crystal & space group & system & functional & remark & result & measured \\
\hline
Ru$_{2}$P$_{2}$S & P2$_{1}$ & - & r2SCAN+rVV10 & the magnetic order is undecided & net moment 0.00 μB per atom & - \\
Lu$_{2}$AgAsSe$_{2}$ & I$\bar{4}$m2 & - & HSE & - & volume 30.5 Å³ per atom & - \\
V$_{2}$O$_{3}$F & C2 & - & r2SCAN+U & - & electrons per atom (filled shells, V 3d) 3.0; band centre from the valence band top (filled shells, V 3d) -3.04 eV; electrons per atom (filled shells, O 2p) 4.9; band centre from the valence band top (filled shells, O 2p) -4.23 eV; electrons per atom (filled shells, F 2p) 5.6; band centre from the valence band top (filled shells, F 2p) -6.04 eV & - \\
ordered Mg$_{0.5}$Cd$_{0.5}$GeP$_{2}$ & I$\bar{4}$ & - & HSE & - & calculated least direct gap 2.15 eV & - \\
Al7Ge2Si5Se6 & P3m1 & - & GGA-PBEsol & - & volume 23.8 Å³ per atom & - \\
MnTi$_{6}$Te$_{2}$ & P$\bar{6}$2m & - & r²SCAN & - & site moments (Mn) 2.32 μB & - \\
CoGdTeO$_{6}$ & P$\bar{3}$1c & - & r2SCAN+U & - & site moments (Gd) 6.87 μB & - \\
PbOs$_{2}$Ti & Fm$\bar{3}$m & - & PET-MAD-S 1.6 (machine-learned potential) & - & lowest optical phonon at the zone centre (negative if imaginary) 150.4 cm⁻¹ & - \\
β-copper(II) diphosphate(11$\bar{1}$) surface & C2/m & outermost layer O, subsurface O & r²SCAN & - & empty surface states below conduction bottom 0.70 eV; tensile surface stress averaged over directions 1.9 N/m & - \\
Im-3m Fe(100) on P4/nmm BaHfN2(001) & - & - & r2SCAN+rVV10 with HSE06 band edges & this method failed a lab check: a barrier's change between two metals on one substrate & electron barrier 0.127 eV; hole barrier 2.01 eV & - \\
Fe$_{4}$NbHf$_{3}$ & P4/mmm & - & r²SCAN & - & largest spin moment within a sphere 1.51 μB & - \\
Cu$_{2}$Pd$_{2}$Nb & C2/m & - & r²SCAN & - & quadrupole coupling size (Pd) 89.0 MHz; highest NQR line (Pd) 26.5 MHz; field gradient Vzz (Cu) -2.28 ×10²¹ V/m²; field gradient's asymmetry (Cu) 0.78; quadrupole coupling size (Cu) 12.1 MHz; highest NQR line (Cu) 6.66 MHz & - \\
LiF & Fm-3m & - & r2SCAN+D4 & - & bulk modulus 79 GPa & bulk modulus = 66.5 GPa (powder, equation-of-state fit, energy-dispersive X-ray diffraction) \\
monoclinic hafnium(IV) oxide & P2$_{1}$/c & substitutional S on the O site complexed with substitutional Nb on the Hf site & r²SCAN & some electrons of Nb_Hf–S_O(-2) may be the host's own; a level of Nb_Hf–S_O may be missing & binding energy (positive if they attract) (Nb_Hf(-1) + S_O(-1) → Nb_Hf–S_O(-2)) 0.62 eV & - \\
Nb$_{2}$CuSe$_{4}$ & P3m1 & - & r2SCAN+rVV10 & - & resistivity times mean free path along worst axis 457 ×10⁻¹⁶ Ω m² & - \\
zinc tin diarsenide (ZnSnAs$_{2}$) & Fdd2 & - & PET-OMAD-S (machine-learned potential) & - & volume 25.1 Å³ per atom & ZnSnAs2 (I-42d): volume = 25.04 Å³/atom (diffraction) \\
TbWFe11 & Imm2 & - & r²SCAN & - & shear modulus 78 GPa; Young's modulus 200 GPa & - \\
SnRu$_{2}$Y$_{2}$ & C2/c & - & r²SCAN & metallic, and in good metals electrons carry most of the heat & bulk over shear modulus 2.66; longitudinal sound speed 4.58 km/s; transverse sound speed 2.29 km/s; mean sound speed 2.57 km/s; Debye temperature 275 K; minimum lattice thermal conductivity 0.66 W/(m K) & - \\
Ga$_{3}$MnSc$_{3}$Si$_{2}$ & P$\bar{6}$2m & - & r2SCAN with spin–orbit coupling & - & magnetic anisotropy constant 0.13 MJ/m³; magnetic anisotropy energy 0.12 meV per magnetic atom & - \\
C4N4S4Cl2 & Pbca & - & r2SCAN+rVV10 & - & nearest neighbours (C–N) 1.29 Å; nearest neighbours (N–S) 1.63 Å; nearest neighbours (C–Cl) 1.71 Å; nearest neighbours (C–S) 1.75 Å & - \\
Ba6Au2Zn & Fmmm & - & r2SCAN+rVV10 & - & interband ε2 (0.5 eV) 17; interband ε2 (0.75 eV) 21; interband ε2 (1 eV) 26; interband ε2 (1.25 eV) 26; interband ε2 (1.5 eV) 16; interband ε2 (2 eV) 7.7 & - \\
Ca3TeSeS & P3m1 & (01-12) surface & r2SCAN+rVV10 & - & surface energy 0.51 J/m² & - \\
Hg2Cd3SeS4 & Imm2 & - & r²SCAN & - & shear modulus 16 GPa; Young's modulus 43 GPa & - \\
V6Mo5Pd & Immm & - & r²SCAN & - & unscreened plasma energy of free electrons 4.40 eV; least unscreened plasma energy over polarisations 4.17 eV; lowest plasmon 10.96 eV; plasmonic quality −ε1/ε2 at 633 nm 0.23; sunlight absorbed by an opaque piece 32 %; daylight through a 10 nm film 15 % & - \\